Task: estimate the r2SCAN meta-GGA result for SnSc4Te3 (space group Pm-3m).
Answer: atomic volume 25.5 A^3/atom

Q: What does r2SCAN+rVV10 give for EuO(NO3) (space group Aem2)?
A: The atomic volume is 12.4 A^3/atom.

Task: estimate the r2SCAN+U result for MoAl2La3O9 (space group P-3m1).
Answer: atomic volume 11.7 A^3/atom

Task: estimate the PET-OMAD-S (machine-learned potential) result for CuNiRhZr (space group Pmmm) (+4.5% uniaxial strain along [001]).
Answer: atomic volume 14.1 A^3/atom

Q: What does r2SCAN+D3(BJ) give for HfTiVTe6 (space group P3m1) (-1.6% biaxial strain in the (0001) plane)?
A: The atomic volume is 27.1 A^3/atom.

Q: What does optPBE-vdW give for InPt9TiHf (space group I4/mmm) (at 8 GPa)?
A: The atomic volume is 15.8 A^3/atom.

Q: What does r2SCAN meta-GGA give for Co2Sc6Te (space group Immm)?
A: The atomic volume is 20.5 A^3/atom.

Task: estimate the DFT (PBEsol) result for perovskite AlTi3C (+0.75% uniaxial strain along [110]).
Answer: atomic volume 14.3 A^3/atom

Q: What does r2SCAN+D3(BJ)-ATM+SOC give for CaCs2Cl2I2 (space group I4/mmm) (+1.5% uniaxial strain along [100])?
A: The atomic volume is 40.6 A^3/atom.

Q: What does r2SCAN meta-GGA give for In2Pt2Ba (space group I4/mmm) (at 3 GPa)?
A: The atomic volume is 23.5 A^3/atom.

Q: What does r2SCAN+rVV10 give for Sn2Sr6NSe (space group Fm-3m)?
A: The atomic volume is 32.7 A^3/atom.

Q: What does r2SCAN meta-GGA give for HfTiMoNi (space group P4mm)?
A: The atomic volume is 15.8 A^3/atom.

Task: estimate the r2SCAN meta-GGA result for ScInTe2 (space group P-3m1).
Answer: atomic volume 31.5 A^3/atom

Q: What does r2SCAN meta-GGA give for Ti15Co3N11 (space group P4/mmm)?
A: The atomic volume is 10.6 A^3/atom.

Experiment gives GaS (P63/mmc) a volume of 21.57 Å³/atom (diffraction).
Q: What does HSE06+D3 give for GaS (space group R3m)?
A: The atomic volume is 20.8 A^3/atom.

Task: estimate the r2SCAN meta-GGA result for AlFeCe3S7 (space group P6_3).
Answer: atomic volume 22.2 A^3/atom

Q: What does r2SCAN meta-GGA give for La6ScZn5 (space group Cmmm)?
A: The atomic volume is 27.0 A^3/atom.

Task: estimate the PET-MAD-S 1.6 (machine-learned potential) result for Ti2Nb2Cu3 (space group P3m1).
Answer: atomic volume 14.7 A^3/atom

Task: estimate the DFT (PBEsol) result for V2CuLiMg2O8 (space group Amm2).
Answer: atomic volume 10.8 A^3/atom

Task: estimate the r2SCAN meta-GGA result for Os2ReHf3N (space group Fd-3m).
Answer: atomic volume 15.7 A^3/atom

Q: What does BLYP give for TaCo2Al (space group Fm-3m)?
A: The atomic volume is 13.7 A^3/atom.

Task: estimate the rVV10 result for SrSb4O6Br2 (space group I4/mmm) (+1.5% biaxial strain in the (001) plane).
Answer: atomic volume 18.8 A^3/atom

In experiments on Pt2Er (Fd-3m), the volume is 18.11 Å³/atom (diffraction).
Task: estimate the r2SCAN meta-GGA result for Pt2Er (space group Fd-3m).
Answer: atomic volume 18.3 A^3/atom

Task: estimate the r2SCAN meta-GGA result for CoGe2O6 (space group P42/mnm).
Answer: atomic volume 9.1 A^3/atom